Calculations on a neutral Al vacancy in Ag3Ga2AlSe6 [I-4] (Al-rich) with r²SCAN yield an unrelaxed formation energy E_f of 5.13 eV and a ΔM_tot of 1 μB. Calculations on tetragonal Ca-Ag compound CaAg8 [No. 139] with r²SCAN yield a principal component of the electric field gradient at the calcium site of -1.26 ×10²¹ V/m², an asymmetry parameter η of the Ca EFG tensor of 0.00, a size of the Ca NMR quadrupolar coupling CQ of 1.24 MHz and a highest Ca NQR frequency of 0.267 MHz. With r²SCAN, we obtain for orthorhombic La-Pt-Al compound La2Pt9Al16 [No. 71] a ħω_p (intraband, unscreened) of 4.04 eV, a minimum principal-axis bare plasma energy ħω_p,min of 2.22 eV, a lowest volume plasmon energy Ep of 16.46 eV, a −ε1/ε2 at 633 nm of 0.05, an opaque-surface solar absorptance α_sol of 42 % and a fraction of daylight transmitted by a 10-nm-thick film of 30 %. With r²SCAN, we obtain for orthorhombic Ba-Au-Al compound Ba3Au2Al2 [No. 71] a bulk modulus B of 36 GPa. Calculations on MgCu4Au5 [P4/mmm] with r²SCAN (remark: metallic, and in good metals electrons carry most of the heat) yield a bulk-to-shear modulus ratio of 5.60, a longitudinal sound velocity of 3.49 km/s, a shear sound velocity of 1.33 km/s, a Debye-averaged speed of sound of 1.50 km/s, a Debye temperature TD of 181 K and a κ_min of 0.56 W/mK. With r2SCAN+rVV10, we obtain for RbAuCl4 [C2/c] an energy above hull (E_hull) of 0.0 meV per atom, a crystal binding energy relative to isolated atoms of 2.83 eV per atom, a density of 4.18 g/cm3 and a ΔEf with SOC of -1.194 eV per atom. In the lab, it shows a density of 3.95 g/cm³ and a formation enthalpy of -614 kJ/mol, or -1.06 eV/atom (isoperibol solution calorimetry). With HSE06, we obtain for rhombohedral magnesium mercury zinc sulfide MgHgZn2S4 [No. 160] (-2.4% biaxial strain in the (0001) plane) a calculated Eg of 1.91 eV. Calculations on the junction between InxGa1−xSb (x = 0.1875) and Al0.25Ga0.75As0.25Sb0.75, pseudomorphic on GaSb(001) with HSE06 with spin–orbit coupling yield a CBO (Al0.25Ga0.75As0.25Sb0.75 − In0.1875Ga0.8125Sb) of 0.0390 eV, a VBO (In0.1875Ga0.8125Sb − Al0.25Ga0.75As0.25Sb0.75) of 0.227 eV, a calculated Eg(In0.1875Ga0.8125Sb) of 0.425 eV and a calculated Eg(Al0.25Ga0.75As0.25Sb0.75) of 0.691 eV. Calculations on YPdP [P21/m] with r²SCAN yield an average Bader volume per Y atom of 14.3 Å³, an average Bader volume per Pd atom of 18.9 Å³ and an average Bader volume per P atom of 20.5 Å³. Calculations on BaSr2(PO4)2 [R-3m] with r²SCAN yield a high-frequency edge of the phonon DOS of 1109 1/cm, a zone-center wavenumber νLO of the highest longitudinal mode of 1109 1/cm, an average phonon frequency of 422 1/cm, a Debye temperature from the first moment of the phonon density of states of 809 K, a width of the widest forbidden frequency range between phonon bands of 314 1/cm and a zero-point energy correction of 78.4 meV per atom. With PET-OMat-S (machine-learned potential), we obtain for trigonal Ba-Ni-Au compound Ba6NiAu [No. 163] an atomic volume of 50.9 Å³/atom. Calculations on cubic strontium hafnium technetium oxide Sr24Hf3TcO32 [No. 221] with r²SCAN (remark: the magnetic order is undecided) yield a maximum local moment m_max of 1.81 μB, a net magnetization of 0.03 T and a FM stabilisation energy against the most favourable competing order of 0.0 meV per magnetic atom. With HSE06, we obtain for orthorhombic strontium palladium arsenide Sr3PdAs2 [No. 62] a calculated Eg of 0.57 eV. With GGA-PBEsol, we obtain for In2Al3AsP4 [R3m] (+0.8% biaxial strain in the (0001) plane) a calculated Eg of 0.83 eV. With RPA@r2SCAN, we obtain for rhombohedral Ca-Cu-Ga compound CaCu2Ga [No. 166] a ΔEf of -0.24 eV per atom. With r2SCAN with spin–orbit coupling, we obtain for holes in SrGa2Se2S2 [Cccm] a thermopower at 600 K for a doping level of 1e+18 cm⁻³ of 650 μV/K, a thermopower at 600 K for a doping level of 1e+19 cm⁻³ of 452 μV/K, a thermopower at 600 K for a doping level of 1e+20 cm⁻³ of 257 μV/K and a thermopower at 600 K for a doping level of 1e+21 cm⁻³ of 94 μV/K. Calculations on rhombohedral Pr-Ni compound Pr2Ni7 [No. 166] with r²SCAN yield a plasma frequency of 2.38 eV, a Fermi velocity vF (rms) of 2.05 ×10⁵ m/s, a ρ0λ product of 19.9 ×10⁻¹⁶ Ω m², a minimum unscreened plasma frequency of 1.92 eV, an ωp,max of 2.58 eV and a ρ × λ (best axis) of 17.3 ×10⁻¹⁶ Ω m². Calculations on Au migration by the interstitial mechanism in ZnO [P63mc] (wurtzite, charge +1) with r²SCAN yield a 3D migration energy barrier Em of 1.05 eV. Calculations on Mg3TeO6 [R3] (at 600 K) with r²SCAN yield a lattice thermal conductivity along the a axis within a single 100 nm grain of 4.1 W/mK, a single-grain lattice thermal conductivity κl (b axis, 100 nm grain) of 4.1 W/mK and a lattice thermal conductivity along the c axis within a single 100 nm grain of 3.8 W/mK. Calculations on rhombohedral silicon oxide phosphate (Si5O(PO4)6) [No. 148] (at 600 K) with r²SCAN yield an a-axis lattice thermal conductivity of 4.8 W/mK, a b-axis lattice thermal conductivity of 4.8 W/mK and a c-axis lattice thermal conductivity of 4.2 W/mK. Calculations on tetragonal Nd-Cu-Al compound NdCuAl3 [No. 107] with r²SCAN yield a density of 5.08 g/cm3, a ΔE vs. competing phases of -26 meV per atom and an electronic DOS g(EF) of 0.25 per eV per atom. With N12, we obtain for cubic Mg-Nb-Fe-Al compound MgNbFeAl [No. 216] (remark: doubtful) a static relative permittivity of 63.0. Calculations on YInSe2 [R3m] with r2SCAN+rVV10 and r2SCAN yield an effective e33 along the optimum direction of 0.69 C/m2, a highest longitudinal piezoelectric charge constant d of 12.6 pC/N, a max. shear d coefficient of 19.8 pC/N, an absolute value of the hydrostatic piezoelectric charge coefficient of 15.5 pC/N, a piezoelectric voltage constant g33 maximized over crystal orientation of 47.3 mV m/N and a (k_t²)_max of 2.4 %. Calculations on cubic PtP2(100) with a cubic Co2FeGa(100) overlayer with r2SCAN+rVV10 yield a closest atomic contact across the interface of 2.12 Å and a dipole potential step across the interface of -0.990 eV. Calculations on tetragonal CuGaSe2(101) with an orthorhombic Cu2MgSiSe4(010) overlayer with r2SCAN+rVV10 yield a work of separation (WoS) of 0.28 J/m^2, a closest atomic contact across the interface of 2.41 Å and a dipole potential step across the interface of -0.21 eV. Calculations on MgIr2Se4 [Fd-3m] with r²SCAN yield a ΔEf of -0.64 eV per atom. Calculations on rhombohedral Ca2TeSe [No. 160] with r2SCAN+rVV10 yield an a-axis lattice thermal conductivity at room temperature (r2SCAN, phonon BTE) of 2.77 W/mK, a b-axis lattice thermal conductivity at room temperature from the Boltzmann transport equation with r2SCAN of 2.77 W/mK, a c-axis κ_lat at room temperature from first-principles Boltzmann transport (r²SCAN) of 1.66 W/mK, a phonon MFP at 50% of cumulative κL at room temperature from the Boltzmann transport equation with r2SCAN of 12.4 nm, an average lattice thermal conductivity κL at room temperature without isotope scattering (Boltzmann transport equation, r2SCAN) of 2.43 W/mK and a Γ_4ph/Γ_total of heat-carrying phonons at room temperature (r2SCAN, BTE) of 13.7 %. Calculations on Mg2Ir3Sn [Cmmm] with r²SCAN yield an average Bader volume per Mg atom of 4.9 Å³, an average Bader volume per Ir atom of 23.0 Å³ and an average Bader volume per Sn atom of 13.7 Å³. Calculations on positive charge carriers (holes) in double perovskite WMgLaNaO6 [No. 12] with r2SCAN with spin–orbit coupling yield a thermopower at 600 K for a doping level of 1e+18 cm⁻³ of 805 μV/K, a thermopower at 600 K for a doping level of 1e+19 cm⁻³ of 607 μV/K, a thermopower at 600 K for a doping level of 1e+20 cm⁻³ of 409 μV/K and a thermopower at 600 K for a doping level of 1e+21 cm⁻³ of 213 μV/K. With r2SCAN+rVV10, we obtain for tetragonal SnCdNaKS4 [No. 82] a hole effective mass mh* in the (001) plane of 2.3 m₀ and a mh* (∥ c) of 0.70 m₀. With r²SCAN, we obtain for monoclinic In2PSb [No. 11] a unit cell dimension a of 3.198 Å, a b lattice parameter of 5.586 Å, a c-axis lattice parameter of 10.88 Å, a density of 6.534 g/cm3, a mean nearest-neighbor separation of 2.801 Å and a conventional unit cell angle β of 90.22 °. With r²SCAN, we obtain for orthorhombic Ti-Pt-Al compound Ti2PtAl3 [No. 65] an EPC constant λ of 0.303 and a mean free path of electrons at room temperature of 6.119 nm.